First-principles data

Within r2SCAN+U, triclinic Cs₃NiO₂(O₂)₂ (P1̄) is found to have a calculated bandgap energy of 0.6 eV. Within r2SCAN+rVV10, rhombohedral Sn₄As₃ (R3̄m) is found to have a ΔHf of -0.1 eV per atom. Within DFT-PBEsol, B1 scandium arsenide (biaxially strained by -2.4% in the (001) plane) is found to have a lowest zone-center optical phonon frequency (negative if imaginary) of 237.0 cm⁻¹, a ρph(300 K) in the ab plane of 11.66 micro-ohm cm, a phonon-limited resistivity along the c axis at 300 K of 14.17 micro-ohm cm, an electron-phonon coupling constant λ of 0.118 and an electron MFP at 300 K of 29.23 nm. Experiment gives unstrained ScAs (Fm-3m) a resistivity of 219 μΩ cm (powder, 300 K, four-lead). Within DFT-PBEsol, hexagonal ZrTaN₂ (P6₃/mmc) is found to have an isochoric thermal pressure coefficient γV at 300 K calculated with PBEsol of 5.39 MPa/K and a PBEsol magnitude of the mean linear thermal expansivity at T = 300 K of 5.9 ppm/°C. Within r2SCAN+rVV10, Sr(OH)F·2H2O (Pmc21) is found to have a ΔHf of -1.8 eV per atom. Within DFT-r2SCAN, orthorhombic V₃BN (Cmcm) is found to have a net magnetization of 0.0 μB/atom. Within DFT-r2SCAN, orthorhombic SrAuAl (Pnma) is found to have an α²F-weighted log-average phonon energy from r2SCAN of 10.7 meV and a λep⟨(ħω)²⟩ of 90 meV². triclinic Na₂OsSbO₆ (P1̄) was studied in DFT-r2SCAN, where its ΔHf equals -1.6 eV per atom. Within DFT-HSE06, rhombohedral AlBP₂ (R3m) (uniaxially strained by -1% along [112̄0]) is found to have a calculated lowest direct bandgap of 2.317 eV. Within DFT-r2SCAN, loellingite iron diarsenide (uniaxially strained by -1.5% along [100]) is found to have a volume per atom of 15 Å³/atom. As measured, unstrained FeAs2 (Pnnm) has a volume of 15.23 Å³/atom (diffraction). monoclinic Tl₂Tc₃Se₆ (C2/c) was studied in DFT-r2SCAN, where its theoretical density equals 7.27 g/cc, its decomposition energy (negative if stable) equals -75 meV/atom and its cohesive energy equals 4.07 eV per atom. chalcopyrite CuGaSe2 (I-42d) (at 6 GPa) was studied in DFT-HSE06, where its calculated bandgap energy equals 1.6 eV. In experiments on CuGaSe2 (chalcopyrite, I-42d) at ambient pressure, the band gap is 1.68 eV. ZB indium phosphide (biaxially strained by +0.75% in the (111) plane) was studied in PBEsol on HSE06 bands with spin–orbit coupling, where its μn (directional avg., T = 300 K) equals 3896 cm² V⁻¹ s⁻¹, its average electron mobility μe parallel to the strain plane at 300 K equals 3914 cm² V⁻¹ s⁻¹, its electron mobility μ⊥ (perpendicular to the strained plane, T = 300 K) equals 3860 cm² V⁻¹ s⁻¹, its μh (300 K, directional average) equals 237.5 cm² V⁻¹ s⁻¹, its ⟨μh⟩ in the strained plane (300 K) equals 113.2 cm² V⁻¹ s⁻¹ and its μh (300 K, perpendicular to the strained plane) equals 486.2 cm² V⁻¹ s⁻¹. In experiments on unstrained InP (F-43m), the hole mobility is 150 cm²/(V s) (295 K). In experiments on unstrained InP (cubic, F-43m), the electron mobility is 4600 cm²/(V s) (300 K). Na3MoF6 (P21/c) was studied in r2SCAN+U, where its theoretical density equals 3.53 g/cc and its decomposition energy (negative if stable) equals -27 meV/atom. TaAs (P-6m2) was studied in rev-vdW-DF2 (remark: doubtful), where its basal-plane Drude plasma energy ħω_p equals 1.542 eV. RuIrAgTi (P3m1) was studied in DFT-r2SCAN, where its ρ0λ within the basal plane equals 6.694 10⁻¹⁶ Ω m² and its product of resistivity and electron mean free path along the c direction equals 12.98 10⁻¹⁶ Ω m². Within PBE+D3(BJ), hexagonal GaBNAs (P6̄m2) (biaxially strained by -0.5% in the (0001) plane) is found to have a C44 of 5.66 GPa, a total energy per atom referenced to zero strain of 1.510 meV/atom and a νH of 0.271. Within a learned potential, Reuss's bound at 300 K, on a structure that the potential relaxed and DFT didn't, monoclinic MgSn₂F₆ (P2₁/c) is found to have a Reuss bulk modulus at 300 K from a machine-learning interatomic potential of 9.5 GPa. Within DFT-r2SCAN, Ca2SnSe3 (Imm2) is found to have a net magnetization of 0.0 μB/atom. Within HSE06@PBE, rhombohedral zinc silicon nitride (R3̄m) (biaxially strained by +1.6% in the (0001) plane) is found to have a calculated lowest direct bandgap of 4.026 eV. tetragonal MgCuAs (P4/nmm) was studied in DFT-r2SCAN, where its ΔHf equals -0.4 eV per atom. hexagonal NaPt₃B₂ (P6/mmm) was studied in DFT-r2SCAN, where its net magnetization equals 0.0 μB/atom. Within a test of r2SCAN+U's magnetic order (no splitting calculated), BaMoO3 (P4/mmm) is found to have an average altermagnetic spin splitting (HSE06) of 0.000 eV. hexagonal CsScS₂ (P6₃/mmc) was studied in r2SCAN+rVV10, where its volume per atom equals 25 Å³/atom.